Calculated properties

Q: What does GGA-PBEsol give for Cd3SnTe4 in P4/mmm?
A: The elastic constant C33 is 113.7 GPa, the elastic constant C44 is 19.57 GPa, the Poisson's ratio (Hill average) is 0.306, the longitudinal speed of sound in a polycrystal is 3.469 km/s, the transverse speed of sound in a polycrystal is 1.834 km/s and the elastic Debye temperature is 201.2 K.

Task: estimate the r2SCAN linear response, Monte Carlo result for K2NiPdF6 in P4/mmm (transition: Néel).
Answer: Néel temperature by linear response 539 K

Q: What does PBE0 give for orthorhombic barium fluoride?
A: The volume is 18 Å³/atom.
Experiment gives BaF2 (Fm-3m) a volume of 19.86 Å³/atom (diffraction).

Q: What does r2SCAN+U give for ScZr2V2F15 in R3c?
A: The density is 3.13 g/cm³.

Q: What does PBE+D3(BJ) give for B2PSb in R3m (-1.5% uniaxial strain along [0001])?
A: The hole mass (harmonic mean over directions) is 0.258 m_e.

Task: estimate the PET-MAD-S 1.6 (machine-learned potential) result for MgGeN2 in R3m (+2.4% biaxial strain in the (0001) plane).
Answer: energy relative to the unstrained cell 14.31 meV/atom and mean in-plane stress, positive in tension 7.556 GPa

Task: estimate the GGA-PBEsol result for HfZrBSi in P4/mmm (on the lattice of HfZrCSi).
Answer: resistivity at 300 K 10 μΩ cm

Task: estimate the mBJ result for SnAsTe in P-3m1.
Answer: calculated band gap in mBJ 0.00 eV

Q: What does GGA-PBEsol give for Pt2CdBi in P-6m2?
A: The product of λ and the phonons' mean square energy is 38 meV² and the logarithmic mean energy of the phonons that couple is 8.3 meV.

Task: estimate the GGA-PBEsol result for SrCaZr2O6 in Fm-3m.
Answer: calculated band gap 3.3 eV

Task: estimate the HSE06 hybrid DFT result for neodymium oxyselenide in I4/mmm (remark: 4f levels left out).
Answer: calculated least direct gap 3.39 eV

Task: estimate the r2SCAN linear response result for Rb4Ni3PtF12 in P4/mmm.
Answer: magnon bandwidth by linear response 290 meV, Curie-Weiss temperature by linear response -499 K, magnon speed by linear response 50.4 km/s and mean-field Néel temperature by linear response 639 K

Q: What does r2SCAN+U give for Na2Mn3F12 in R-3?
A: The density is 3.43 g/cm³ and the energy above competing phases is 28 meV/atom.

Task: estimate the PET-OMAD-S (machine-learned potential) result for L12 TiRh3.
Answer: formation energy -0.6 eV/atom

Task: estimate the MACE-MPA-0 (machine-learned potential) result for TiTaNb2 in P4mm.
Answer: lowest optical phonon at the zone centre (negative if imaginary) 91.89 cm⁻¹

Task: estimate the r2SCAN+rVV10 result for D022 NbPd3.
Answer: formation energy -0.4 eV/atom

Q: What does r2SCAN meta-GGA give for Eu(OH)Br2 in P21/m?
A: The density is 4.99 g/cm³, the energy above competing phases is -15 meV/atom, the cohesive energy is 3.89 eV/atom and the states at Fermi level is 0.35 per eV per atom.

Task: estimate the SevenNet-0 (machine-learned potential) result for B1 niobium carbide (+1.5% uniaxial strain along [001]).
Answer: volume 12 Å³/atom
Experimentally, unstrained NbC (Fm-3m) has a volume of 11.16 Å³/atom (diffraction).

Task: estimate the r2SCAN meta-GGA result for NaBa2Pt in R-3m.
Answer: density 4.42 g/cm³, energy above competing phases 32 meV/atom, cohesive energy 3.22 eV/atom and states at Fermi level 0.60 per eV per atom

Q: What does DD-r2SCANH with spin-orbit coupling give for Pb3TeO6 in C2/m?
A: The calculated band gap is 3.6 eV.

Task: estimate the r2SCAN meta-GGA result for Li2CaSnS4 in I-42m.
Answer: volume 22 Å³/atom

Task: estimate the GGA-PBEsol result for Al3PSb2 in I-4m2 (+1.12% shear strain between [001] and [100]).
Answer: mean distance to the nearest neighbour 2.536 Å, shortest distance from Sb to its first shell of neighbours 2.629 Å and longest distance from Sb to its first shell of neighbours 2.640 Å

Q: What does r2SCAN+rVV10 give for the (0001) facet of CaMg2Cl6 in R-3?
A: The surface ionization energy is 8.4 eV.

Q: What does r2SCAN meta-GGA give for Sc5Rh4Cd7 in P4/mmm?
A: The volume is 19 Å³/atom.